rhombohedral B6 Ba6 O18 Sr1 Zr1 [R3̄, #148], at 300 K by r2SCAN meta-GGA → median phonon MFP for thermal transport 24 nm, v_median of heat-carrying phonons 2.3 km s⁻¹, κ-weighted median phonon relaxation time 8.5 ps
tetragonal P1 Ti3 [I4̄, #82], (211) face by r2SCAN meta-GGA → surface energy 2.27 J/m2
NaGeTeO5 [C2/c] by r2SCAN meta-GGA → lightness in the CIE L*a*b* color space 35, CIE 1976 a* coordinate 1, CIELAB yellow-blue coordinate b* -11, chroma C* 11
Ba2TeO5 [C2/c], electrons by r²SCAN with spin–orbit coupling → thermoelectric power at 300 K and a carrier density of 1e+18 cm⁻³ -423 μV K⁻¹, thermoelectric power at 300 K and a carrier density of 1e+19 cm⁻³ -231 μV K⁻¹, thermoelectric power at 300 K and a carrier density of 1e+20 cm⁻³ -80 μV K⁻¹, thermoelectric power at 300 K and a carrier density of 1e+21 cm⁻³ -21 μV K⁻¹
GeAs4Se8 [F-43m] by r²SCAN+rVV10 → shear modulus G 6.3 GPa, modulus of elasticity in tension 18.1 GPa, Poisson's ratio 0.42, D_calc 5.05 g/cm^3, bulk modulus of elasticity 40.1 GPa, universal elastic anisotropy index 2.8
orthorhombic H4 Ra1 Zn1 [Pnma, #62] by r2SCAN meta-GGA → Zn 3d orbital occupancy per atom 10, zinc 3d band centre (filled states only, valence band top at zero) -5.15 eV, H 1s orbital occupancy per atom 1.6, hydrogen 1s band centre (filled states only, valence band top at zero) -1.71 eV
Li2PdAg2 [P63/mmc] by a learned potential, on a structure that the potential relaxed and DFT didn't → mean atomic volume of the structure optimised with a machine-learned potential and not with DFT 15.07 A^3/atom, energy of formation ΔE_f from a machine-learned interatomic potential at the geometry optimized with that potential rather than DFT -0.195 eV per atom, MLIP energy above competing phases (MLIP-relaxed structure, no DFT relaxation) 43 meV atom⁻¹
ordered W₀.₂₅Mo₀.₇₅SeTe, neutral Te vacancy defect (site 2 of 4) in a sheet, 72-atom cell by r²SCAN+D3(BJ)-ATM (remark: doubtful) → E_vac − E_VBM 5.65 eV
monoclinic Al1 Mn1 O5 Zr1 [Cc, #9] by r²SCAN+U → ΔE_f -2.97 eV per atom
orthorhombic Si4 Ti5 [Pnma, #62] by r2SCAN meta-GGA → shear modulus G 102 GPa, modulus of elasticity in tension 249 GPa [lab value: Si4 Ti5 (P41212): Young's modulus = 241 GPa (polycrystal, nanoindentation at 50 mN)]
HfGe2 [Cmcm], +1.5% biaxial strain in the (001) plane by OFR2 → average DOS within approximately ±0.2 eV of the Fermi level 0.295 states/eV per atom, elastic strain energy 5.856 meV atom⁻¹, direction-averaged in-plane stress σ_ip (positive for tension) 2.978 GPa
AgCuAu2Sn2 [Immm], -2% uniaxial strain along [100] by DFT (PBEsol) → average DOS within approximately ±0.2 eV of the Fermi level 0.341 states/eV per atom, elastic strain energy 0.841 meV atom⁻¹, applied uniaxial stress (σ > 0 for tension) -0.698 GPa